| Crystal | Symmetry | Case | Theory | Remark | Result | expt. |
|---|---|---|---|---|---|---|
| ordered SrIn2.5Ga1.5 | P-4m2 | - | r2SCAN | - | In 5s orbital occupancy per atom 1.1; mean energy of the filled indium 5s states measured from the Fermi level -5.97 eV; In 5p orbital occupancy per atom 2.2; mean energy of the filled indium 5p states measured from the Fermi level -3.29 eV; Ga 4s orbital occupancy per atom 1.1; mean energy of the filled gallium 4s states measured from the Fermi level -6.50 eV | - |
| Rb2ZrCl4Br2 | I4/m | - | HSE12 | - | calculated bandgap energy 4.97 eV | Rb2ZrCl4Br2 (alloy, Fm-3m): optical gap = 3.78 eV (optical band gap) |
| NaLiHgSe2 | C2/m | - | r²SCAN+rVV10 | - | energy separation between the two highest valence bands 0.21 eV | - |
| C11H9BrN2O2 | P-1 | - | r²SCAN+rVV10 | - | energy above the convex hull 278 meV atom⁻¹; cohesion energy 5.06 eV/atom; ρ_calc 1.83 g/cm3 | - |
| Tl2Cu2PuSe4 | C2/m | - | r²SCAN+rVV10 | - | first-neighbor distance r(Cu–Se) 2.44 angstrom; first-neighbor distance r(Pu–Se) 2.83 angstrom; first-neighbor distance r(Tl–Se) 3.25 angstrom | - |
| Y8Ge3SbTe4 | R-3m | - | r²SCAN+rVV10 | - | density of states at the Fermi level 0.16 per eV per atom | - |
| Y2HfNbN4 | P2/m | - | r2SCAN | - | total DOS at the Fermi energy calculated with SOC 0.32 per eV per atom; spin-orbit-corrected cohesive energy E_coh 6.72 eV/atom | - |
| CsAgF6 | R-3m | at a pressure of 1.5 GPa | PBEsol | doubtful: two programs disagree under PBEsol | Δn (n_e − n_o) -0.055 | - |